Computed values

compound, space group, system, experiment, theory, computed electronic band gap [eV]
GeSi2O6, "C2, no. 5", "[010], [100] shear strain component = +1.5%", -, HSE06@PBE, 6.68
InZrTe2, "R-3m, no. 166", -, -, r2SCAN meta-GGA, 0.00
PAsO4, "Pnma, no. 62", (001)-plane biaxial strain: -1.6%, -, HSE06@PBE, 6.35
WS2 (tungsten disulfide), -, "2D sheet, bilayer, 180° twist, S above a hollow site", -, HSE06 hybrid DFT, 1.98
KAgO2, "Cmcm, no. 63", -, -, r²SCAN+rVV10, 1.32
CsPbCl3 (cesium lead chloride), "R-3, no. 148", -, -, HSE06 hybrid DFT, 4.79
Ba2CdAs2, "Ibam, no. 72", -, -, r2SCAN meta-GGA, 1.00
KLiTiO3, "Cmcm, no. 63", -, -, HSE06 hybrid DFT, 5.26
ordered Mg0.4Zn0.6O, "Cm, no. 8", (001)-plane biaxial strain: +1.2%, "Mg0.4Zn0.6O (alloy, wurtzite, P63mc): optical gap = 4.35 eV (film, 298 K, direct-gap plot, excitonic edge, barrier layer, optical transmittance)", DFT (PBEsol), 1.51
LiHfSe2, "R-3m, no. 166", -, -, r²SCAN+rVV10, 0.00
zinc-blende aluminum phosphide, "F-43m, no. 216", -, band gap = 2.45 eV (300 K), HSE06@PBE, 2.31
Cs2HBr, Pmma, -, -, HSE06 hybrid DFT, 4.19
La3AcN2Te3, "Cm, no. 8", -, -, r²SCANh, 1.71
CsLuMgO3, "Cmcm, no. 63", -, -, G0W0 with spin-orbit coupling, 5.82
PbF2 (lead(II) fluoride), "P-3m1, no. 164", start: r²SCAN, "PbF2 (CaF2 type, Fm-3m): band gap = 5.0 eV (approximate)", GW (G0W0@r²SCAN), 4.41
C (carbon), -, 2D sheet, -, HSE03, 0.00
RuFe, "Cmmm, no. 65", -, -, DFT-LDA, 0.00
C40 TaSi2, P6422, "(0001) surface, 6.6 Å film", "bulk TaSi2 (P6222): band gap = 0 eV (a metal, no gap)", vdW-DF2, 0.00
Y4MnFe3O12, "P21/c, no. 14", -, -, HSE06 hybrid DFT, 2.29
ordered Cd0.5Zn0.5S0.5Se0.5, "P3m1, no. 156", -, "Cd0.5Zn0.5S0.5Se0.5 (wurtzite, P63mc): band gap = 2.43 eV (film, 300 K, optical transmission)", DFT-LDA, 1.10
Ga2AlAs3, "I-4m2, no. 119", -, -, HSE06@PBE, 1.62
Sc2Se3 (scandium(III) selenide), "R-3, no. 148", -, Sc2Se3 (Fddd): band gap = 2.13 eV, HSE06 hybrid DFT, 1.84
KBiTeS, R3m, -, -, DD-RSH-CAM with spin-orbit coupling, 1.30
MgSe (magnesium selenide), "Cmc21, no. 36", -, "MgSe (zincblende, F-43m): band gap = 4.0 eV", GLLB-SC, 4.99